r2SCAN+rVV10 with HSE06 band edges predicts that monolayer WS2 on NiAl(110) (remark: this method failed a lab check: a barrier's change between two contacts, against spectra) has an n-type SBH of 0.707 eV and a p-type SBH of 1.36 eV.
r2SCAN predicts that tetragonal VMnGa2 (P4/mmm) has a R(450 nm) of 47 %, a R(550 nm) of 52 %, a R(633 nm) of 53 % and a R(650 nm) of 54 %.
In experiments on Rb2MnCl4 (I4/mmm), the density is 2.96 g/cm³ (K2NiF4 type, pycnometry). r2SCAN+U+rVV10 predicts that tetragonal Rb2MnCl4 (I4/mmm) has a crystal density of 3.02 g/cm3 and an energy relative to competing phases of -3 meV atom⁻¹.
When CrBr3 (R-3) is measured, the Curie temperature is 32.56 K (NMR) and the Curie-Weiss temperature is 47 K (single crystal, magnetic balance). r2SCAN+U+rVV10 predicts that CrBr3 (R-3) has a Curie temp. of 56 K, a magnetic transition temperature (MFA) of 91 K, a Curie–Weiss temperature of 91 K, a spin-wave bandwidth of 27 meV, a Dsw of 42 meV Å² and an Aex of 0.48 pJ/m.
r2SCAN predicts that SrRhGe (P213) has a real dielectric function ε1(633 nm) of -1.6 and an Im(ε) at 633 nm of 18.
HSE06 predicts that a nitrogen-for-oxygen substitution adjacent to a phosphorus-for-silicon substitution in tetragonal ZrSiO4 (I41/amd) (remark: the host may rearrange around N_O–P_Si(+3)) has a triple donor level (3+/2+) above Ev of 0.58 eV and a triple donor level (3+/2+) below Ec of 5.87 eV.
r2SCAN predicts that hydrogen in an interstitial position adjacent to hydrogen in an interstitial position in polar orthorhombic HfO2 (Pca21) has a binding energy for H_{i} (q = +1) + H_{i} (q = +1) → (H_{i}-H_{i}) (q = +2) (isolated defects minus complex) of -0.10 eV, a binding energy for H_{i} (q = -1) + H_{i} (q = +1) → (H_{i}-H_{i}) (q = 0) (isolated defects minus complex) of 0.40 eV and a binding energy for H_{i} (q = -1) + H_{i} (q = -1) → (H_{i}-H_{i}) (q = -2) (isolated defects minus complex) of 0.33 eV.
r2SCAN predicts that orthorhombic Li2SiO3 (Cmc21) (remark: signs depend on the cell's orientation) has a Pockels tensor component r33 of 2.15 pm/V, a Pockels tensor component r42 of -0.51 pm/V, a Pockels tensor component r23 of -0.24 pm/V, a Pockels tensor component r51 of -0.23 pm/V and a Pockels tensor component r13 of -0.03 pm/V.
r2SCAN gives YMg11Rh (C2/m) a C_abs/V of a small sphere in water (400–700 nm) of 15 μm²/μm³ and a C_abs/V of a small sphere in water (700–1350 nm) of 4.3 μm²/μm³.
r2SCAN predicts that a neutral vacant sulfur site in monoclinic Ag2CdSiSeS3 (Cm) (2a site (0.87, 0, 0.7), S-rich conditions) has an E_f of 2.3 eV.
r2SCAN predicts that Ba3YAl2O8 (P2/c) has an average electron effective mass of 2.80 m_0.
r2SCAN predicts that W as a dilute alloying solute in orthorhombic ScGe (Cmcm) (remark: it replaces Sc; with a chemical potential of -1.79 eV for the replaced atom) has a solution energy referenced to the solute's elemental chemical potential of 1.18 eV.
CAM-B3LYP gives monoclinic SnGeSe4 (C2/m) (remark: doubtful) a computed energy gap of 2.9 eV.
r2SCAN+rVV10 predicts that Ca2CuSb2 (Cmc21) has an unscreened plasma energy of the conduction electrons of 2.54 eV, a smallest principal value of unscreened ħω_p of 1.93 eV, a position of the lowest plasmon resonance of 1.32 eV, a width of the transparent window on the high-energy side of the plasmon of 0.00 eV, a percentage of solar radiation absorbed by an opaque slab of 64 % and a T_vis of a 10 nm film of 60 %.
r2SCAN+rVV10 gives TiN(001) on a rhombohedral trifluoride-structured AlF3(10−10) substrate an interfacial distance of 1.83 Å.
PBEsol + SOC predicts that hexagonal LaPtIn (P-62m) has an energy below which phonons contribute half of the electrical resistivity at 77 K of 9.9 meV.
r2SCAN+rVV10 gives trigonal W(PO4)2 (P-3m1) a ΔE_hull of 49 meV atom⁻¹, an E_coh of 5.72 eV/atom, a crystal density of 4.80 g/cm3 and a formation energy per atom including spin-orbit coupling of -2.239 eV/atom.
r2SCAN predicts that Mg4RhCu (P4/mmm) has an average Mg Bader charge of 1.42 e, an average Rh Bader charge of -3.10 e and an average Cu Bader charge of -2.60 e.
r2SCAN with HSE06 band edges predicts that a vacant magnesium site in orthorhombic MgSnN2 (Pna21) has a number of unpaired electrons per defect of charge +2 of 0.00, a number of unpaired electrons per defect of charge 0 of 0.00, a number of unpaired electrons per defect of charge -1 of 1 and a number of unpaired electrons per defect of charge -2 of 0.00.
r2SCAN + SOC gives tetragonal RhIn3 (P42/mnm) (remark: The undoped crystal's own electrons and holes change the coefficient by 10 μV/K or more up to 10²¹ per cm³ at 300 K, up to 10²¹ at 600 K and up to 10²¹ at 900 K, and the second set's often at heavier doping and lower temperature too. Those values, of which some even have their sign reversed, hang on the overlap, and on giving electrons and holes the same relaxation time. HSE06 gives these bands no gap) an intrinsic carrier conc. (T = 300 K) of 7.6e+20 cm⁻³, an intrinsic carrier conc. (T = 600 K) of 8.1e+20 cm⁻³ and an intrinsic carrier conc. (T = 900 K) of 9.2e+20 cm⁻³.
HSE06 gives rhombohedral Ba2Cu2IrO6 (R-3m) a computed Eg^dir of 0.63 eV.
When C7H12Cl2O (P-1) is measured, the volume is 10.62 Å³/atom (180 K, diffraction). r2SCAN+rVV10 gives triclinic C7H12Cl2O (P-1) a volume of 10 Å³ per atom.
r2SCAN+rVV10 predicts that a-(SiO2)0.65(GeO2)0.35 (remark: a learned potential made the glass; this method failed its lab check; its conductivities tend to be low) has a vibrational thermal conductivity at 600 K in the Allen–Feldman model of 0.856 W/(m K).
r2SCAN gives tetragonal Sr2NiRh3Ga4 (P-4m2) a volume of 19 Å³ per atom.
r2SCAN+U gives triclinic CrTiF6 (P-1) a mean phonon frequency ⟨ω⟩ for Cr atoms of 338 cm-1, a mean phonon frequency ⟨ω⟩ for Ti atoms of 316 cm-1 and a mean phonon frequency ⟨ω⟩ for F atoms of 306 cm-1.
rVV10 predicts that rhombohedral MgY2Te4 (R-3m) (in the MgBi2Te4 lattice) has a min. optical phonon freq. at Γ (imag. as negative) of 30.26 cm-1.
r2SCAN gives monoclinic Ca2PdAg6 (C2/m) an absorptive part of the interband relative permittivity at 0.5 eV of 63, an absorptive part of the interband relative permittivity at 0.75 eV of 57, an absorptive part of the interband relative permittivity at 1 eV of 31, an absorptive part of the interband relative permittivity at 1.25 eV of 20, an absorptive part of the interband relative permittivity at 1.5 eV of 15 and an absorptive part of the interband relative permittivity at 2 eV of 6.5.
r2SCAN gives orthorhombic Cu2NiGeO4 (Fmm2) a Curie temp. of 40 K, a magnetic transition temperature (MFA) of 54 K, a Curie–Weiss temperature of 54 K and a spin-wave bandwidth of 28 meV.
r2SCAN predicts that tetragonal Co2ZrO4 (I41/a) has a net magnetization of 0.0 μB/atom.
r2SCAN gives Ca2Ir2AlSi (P4mm) a formation energy per atom of -0.8 eV/atom.
r2SCAN+rVV10 predicts that a-ZnO–In2O3 (81.7 mol% ZnO, 18.3 mol% In2O3) (remark: a learned potential made the glass; this method failed its lab check; its conductivities tend to be low) has a vibrational thermal conductivity at 600 K in the Allen–Feldman model of 0.893 W/(m K).
r2SCAN predicts that cubic AgSc2S4 (Fd-3m) has an absorptive part of the interband relative permittivity at 0.5 eV of 30, an absorptive part of the interband relative permittivity at 0.75 eV of 12, an absorptive part of the interband relative permittivity at 1 eV of 4.7, an absorptive part of the interband relative permittivity at 1.25 eV of 2.5, an absorptive part of the interband relative permittivity at 1.5 eV of 1.4 and an absorptive part of the interband relative permittivity at 2 eV of 1.2.